Crystal	Space group	System	Theory	Result	measured
Ag2BeSnS4	I-4, tetragonal	Co-for-Sn substitution (CoSn), in the growth that favours it most	r²SCAN with HSE06 band edges	formation energy with Fermi level at valence band top (charge +2) 1.49 eV; formation energy with Fermi level at valence band top (charge +1) 1.03 eV; formation energy with Fermi level at valence band top (charge 0) 1.41 eV; formation energy with Fermi level at valence band top (charge -1) 2.21 eV; formation energy with Fermi level at valence band top (charge -2) 3.80 eV; formation energy with Fermi level at valence band top (charge -3) 6.50 eV	-
Sr2Ac2S5	Cmce, orthorhombic	-	r²SCAN+rVV10	formation energy -2.50 eV per atom	-
Hf2NiIr	Fm-3m, cubic	-	r2SCAN	density of states within about 0.2 eV of the Fermi level 0.759 states/eV per atom	-
Sc2S3	Fddd	-	r²SCAN+rVV10	formation energy -2.21 eV per atom	formation enthalpy = -1171.5 kJ/mol (298 K)
RbK2Mn2F7	I4/mmm, tetragonal	-	r²SCAN+U	volume 16.0 Å³ per atom	-
Ra2Ti6O11N2	Cm, monoclinic	-	r2SCAN	energy above hull 14 meV/atom; cohesive energy 6.48 eV/atom; density 5.69 g/cm³; formation energy with spin-orbit coupling -3.061 eV/atom	-
Gd3KNa2S6	C2/m, monoclinic	-	PBEsol	density 4.365 g/cm³; mean distance to the nearest neighbour 2.795 Å; lattice constant a 6.941 Å; lattice constant b 12.02 Å; lattice constant c 7.214 Å; β of the conventional cell 108.7 °	-
FeSn	C2/m, monoclinic	-	r2SCAN	plasma frequency 4.62 eV; rms Fermi velocity 5.50 ×10⁵ m/s; resistivity times mean free path 14.9 ×10⁻¹⁶ Ω m²; lowest plasma frequency 3.74 eV; highest plasma frequency 5.34 eV; resistivity times mean free path along best axis 11.3 ×10⁻¹⁶ Ω m²	FeSn (P6/mmm): plasma energy = 1.62 eV (in the basal plane, by optical reflectivity, on a single crystal)